compound & space group & system & measured & theory & remark & result \\
\hline
Nb2 Se3 & P21/m & - & density = 7.012 g/cm³ (Mo2S3 type, X-ray density, X-ray diffraction), b = 3.435, c = 9.237 Å (monoclinic, Mo2S3 type, 300 K, powder X-ray diffraction, on the paper's own axes) & PBEsol & - & crystal density 7.199 g cm⁻³; average nearest-neighbor distance ⟨dNN⟩ 2.564 angstrom; cell parameter along the b axis 3.375 angstrom; lattice constant c 9.114 angstrom; conventional unit-cell parameter β 103.6 degrees; average distance from the Nb site to its 6 nearest neighbors 2.639 angstrom \\
NaCl-type silver monoiodide & - & - & AgI (phase not stated): cohesive energy = 108.3 kcal/mol; AgI (α (hexagonal), P63mc): density = 5.683 g/cm³ (303 K) & r2SCAN & - & crystal density 6.78 g cm⁻³; decomposition energy ΔEd (compound minus competing phases) 40 meV per atom; cohesive energy (E_coh) 2.33 eV per atom \\
LiSrIn4 & Immm & - & - & r2SCAN+rVV10 & - & crystal density 5.74 g cm⁻³; decomposition energy ΔEd (compound minus competing phases) 27 meV per atom; cohesive energy (E_coh) 2.78 eV per atom; DOS(EF) 0.24 per eV per atom \\
barium ferroniobate & P4/mmm & started as Cm & - & r2SCAN & - & crystal density 6.417 g cm⁻³; average nearest-neighbor distance ⟨dNN⟩ 2.149 angstrom; a-axis lattice constant 4.032 angstrom; lattice constant c 8.266 angstrom; smallest separation between any iron atom and another atom 2.016 angstrom \\
LaPrFeN2 & Pnma & - & - & r2SCAN & - & crystal density 6.97 g cm⁻³; decomposition energy ΔEd (compound minus competing phases) 33 meV per atom; DOS(EF) 0.24 per eV per atom \\
amorphous Hf52Zr31Si17 oxide & - & - & - & r2SCAN+rVV10 & a learned potential made the glass & mass per unit volume 6.952 g cm⁻³; elastic modulus (E) 123.698 GPa; average cation coordination number 5.960; average bond length 2.057 angstrom; ΔE_form -3.562 eV per atom \\
Ag1 Cu2 & I4/mmm & - & - & PBEsol & - & crystal density 9.873 g cm⁻³; average nearest-neighbor distance ⟨dNN⟩ 2.544 angstrom; a-axis lattice constant 2.745 angstrom; lattice constant c 10.49 angstrom; average distance from the Cu site to its 12 nearest neighbors 2.635 angstrom \\
orthorhombic bismuth metasilicate & Cmc21 & - & - & r2SCAN & - & crystal density 7.82 g cm⁻³; decomposition energy ΔEd (compound minus competing phases) 11 meV per atom; cohesive energy (E_coh) 4.91 eV per atom \\
Al–La–O–N glass (26.9 at.% Al, 17.9 at.% La, 30.9 at.% O and 24.3 at.% N) & - & - & - & r2SCAN+rVV10 & a learned potential made the glass & mass per unit volume 4.723 g cm⁻³; elastic modulus (E) 110.257 GPa; average cation coordination number 4.981; average bond length 2.198 angstrom; ΔE_form -2.500 eV per atom \\
Ni3 O1 Pd1 & Pm-3m & - & - & r2SCAN & - & crystal density 8.94 g cm⁻³ \\
Sb2 Te1 & C2/m & - & - & rev-vdW-DF2 & - & crystal density 6.40 g cm⁻³; DOS(EF) 0.26 per eV per atom \\
Si–Li–Ca–O glass (28 at.% Si, 7.6 at.% Li, 2.3 at.% Ca and 62.1 at.% O) & - & - & - & r2SCAN+rVV10 & a learned potential made the glass & volumetric mass density 2.31 g cm⁻³ \\
Zr–Al–O–N glass (24.6 at.% Zr, 15.7 at.% Al, 33.4 at.% O and 26.3 at.% N) & - & - & - & r2SCAN+rVV10 & a learned potential made the glass & volumetric mass density 4.77 g cm⁻³ \\
tau-manganese aluminum & P4/mmm & - & MnAl (τ (L1_0), P4/mmm): density = 5.2 g/cm³ & r2SCAN & - & crystal density 4.90 g cm⁻³; decomposition energy ΔEd (compound minus competing phases) -66 meV per atom; cohesive energy (E_coh) 3.73 eV per atom; DOS(EF) 0.36 per eV per atom \\
ditantalum pentoxide & C2/m & at 12 GPa & Ta2O5 (tantite) at ambient pressure: density = 8.45 g/cm³ (calculated from X-ray cell) & r2SCAN & - & crystal density 8.231 g cm⁻³; average nearest-neighbor distance ⟨dNN⟩ 1.894 angstrom; shortest O nearest-neighbour distance 1.875 angstrom; first-shell O bond distance (max.) 2.023 angstrom; relative volume variation -27.29 % \\
Cu1 O2 Pd1 & P2/m & - & - & r2SCAN+U & - & crystal density 7.17 g cm⁻³; decomposition energy ΔEd (compound minus competing phases) 37 meV per atom \\
Cr1 O3 W1 & P21/c & - & - & r2SCAN+U & - & crystal density 8.40 g cm⁻³ \\
Br4 K2 Mg1 & Cmmm & - & - & r2SCAN+rVV10 & - & crystal density 2.78 g cm⁻³; decomposition energy ΔEd (compound minus competing phases) 52 meV per atom; cohesive energy (E_coh) 3.20 eV per atom \\
Sc3AuN & Imma & - & - & r2SCAN & - & crystal density 6.82 g cm⁻³; decomposition energy ΔEd (compound minus competing phases) -30 meV per atom; cohesive energy (E_coh) 5.38 eV per atom; DOS(EF) 0.73 per eV per atom \\
C4 Nb1 Zr3 & Cmmm & - & - & r2SCAN & - & crystal density 6.85 g cm⁻³; decomposition energy ΔEd (compound minus competing phases) 1 meV per atom; cohesive energy (E_coh) 7.66 eV per atom; DOS(EF) 0.21 per eV per atom \\
ordered Ga0.875Al0.125 & Fm-3m & - & - & r2SCAN & elastically unstable & crystal density 6.10 g cm⁻³ \\
Gd1 In1 O2 & R-3m & - & - & r2SCAN & - & crystal density 7.34 g cm⁻³; decomposition energy ΔEd (compound minus competing phases) 324 meV per atom; cohesive energy (E_coh) 5.41 eV per atom \\
Al1 Fe4 Zr1 & F-43m & - & - & r2SCAN & - & crystal density 6.96 g cm⁻³ \\
Cr3 Pd7 Ta2 & P-3m1 & - & - & r2SCAN & - & crystal density 11.50 g cm⁻³; decomposition energy ΔEd (compound minus competing phases) 142 meV per atom; cohesive energy (E_coh) 4.79 eV per atom; DOS(EF) 0.43 per eV per atom \\
Ge6 Ir7 Sc4 & Im-3m & - & - & r2SCAN & - & crystal density 12.05 g cm⁻³; decomposition energy ΔEd (compound minus competing phases) -109 meV per atom; cohesive energy (E_coh) 6.18 eV per atom; DOS(EF) 0.38 per eV per atom \\
Si–La–B–O glass (20.1 at.% Si, 11.5 at.% La, 4.3 at.% B and 64 at.% O) & - & - & - & r2SCAN+rVV10 & a learned potential made the glass & mass per unit volume 3.906 g cm⁻³; elastic modulus (E) 69.5 GPa; average cation coordination number 4.93; average bond length 2.029 angstrom; ΔE_form -3.20 eV per atom \\
Al4 Ge1 O8 & P-4m2 & - & Al4 Ge1 O8 (phase not stated): density = 3.63 g/cm³ & r2SCAN & - & crystal density 4.27 g cm⁻³; cohesive energy (E_coh) 6.10 eV per atom \\
GeSiTeSe glass (atomic ratio Ge:Si:Te:Se = 13:18:22:47) & - & - & - & r2SCAN+rVV10 & a learned potential made the glass & volumetric mass density 4.15 g cm⁻³ \\
Y2Ti2O7 & P21/c & - & Y2Ti2O7 (Fd-3m): density = 5030 kg/m³ & r2SCAN & - & crystal density 4.02 g cm⁻³; decomposition energy ΔEd (compound minus competing phases) 60 meV per atom; cohesive energy (E_coh) 7.00 eV per atom \\
Si–Y–O glass (29.1 at.% Si, 5.1 at.% Y and 65.8 at.% O) & - & - & - & a learned potential & - & density (d) 2.548 g cm⁻³; number density n 66.012 atoms/nm³; average cation coordination number 4.290 \\
AsTeSe glass (atomic ratio As:Te:Se = 16:31:53) & - & - & - & r2SCAN+rVV10 & - & mass per unit volume 4.925 g cm⁻³; elastic modulus (E) 16.089 GPa; average coordination number 2.257; average bond length 2.541 angstrom \\
glassy NiAuP (atomic ratio Ni:Au:P = 44:31:25) & - & - & - & r2SCAN & a learned potential made the glass; the alloy has partly unmixed & volumetric mass density 11.3 g cm⁻³ \\